{"formula": "Sr₄Ga₃Ge", "sg": "Pmm2", "xc": "r2SCAN meta-GGA", "remark": "metallic, and in good metals electrons carry most of the heat", "bulk over shear modulus": 1.54, "longitudinal sound speed [km/s]": 3.86, "transverse sound speed [km/s]": 2.28, "mean sound speed [km/s]": 2.53, "Debye temperature [K]": 240, "minimum lattice thermal conductivity [W/(m K)]": 0.48}
{"formula": "Sr₂HfSbO₆", "sg": "P2₁/c", "xc": "r2SCAN meta-GGA", "density [g/cm³]": 6.825, "mean distance to the nearest neighbour [Å]": 2.170, "lattice constant a [Å]": 5.798, "lattice constant b [Å]": 5.840, "lattice constant c [Å]": 10.05, "β of the conventional cell [°]": 125.2}
{"formula": "Ca₃Sb₂Te₂S₄", "sg": "R3̄m", "xc": "r2SCAN+rVV10", "nearest neighbours (Ca–S) [Å]": 2.84, "nearest neighbours (Sb–Te) [Å]": 2.95}
{"formula": "BaSr₂Zn₆", "sg": "P6/mmm", "xc": "r2SCAN meta-GGA", "unscreened plasma energy of free electrons [eV]": 4.96, "least unscreened plasma energy over polarisations [eV]": 4.78, "lowest plasmon [eV]": 10.11, "plasmonic quality −ε1/ε2 at 633 nm": 1.4, "sunlight absorbed by an opaque piece [%]": 28, "daylight through a 10 nm film [%]": 50}
{"formula": "Ga₀.₆₂₅In₀.₃₇₅Se", "sg": "P6₃/mmc", "case": "disordered solid solution", "xc": "r2SCAN+rVV10", "volume [Å³/atom]": 26}
{"formula": "Ta₃AlC₂(0001)/cubic GaN(111)A junction", "xc": "r2SCAN+rVV10", "remark": "this method failed a lab check: work of separation", "work of separation [J/m²]": 4.57}
{"formula": "K2Sb(SO4)F3", "sg": "P212121", "xc": "r2SCAN meta-GGA", "volume [Å³/atom]": 16, "measured": "volume 16.38 Å³/atom (diffraction)"}
{"formula": "NiAu₅Ga₄", "sg": "C2/m", "xc": "r2SCAN meta-GGA", "field gradient Vzz (Ni) [×10²¹ V/m²]": -1.42, "field gradient's asymmetry (Ni)": 0.93, "quadrupole coupling size (Ni) [MHz]": 5.57, "highest NQR line (Ni) [MHz]": 3.16}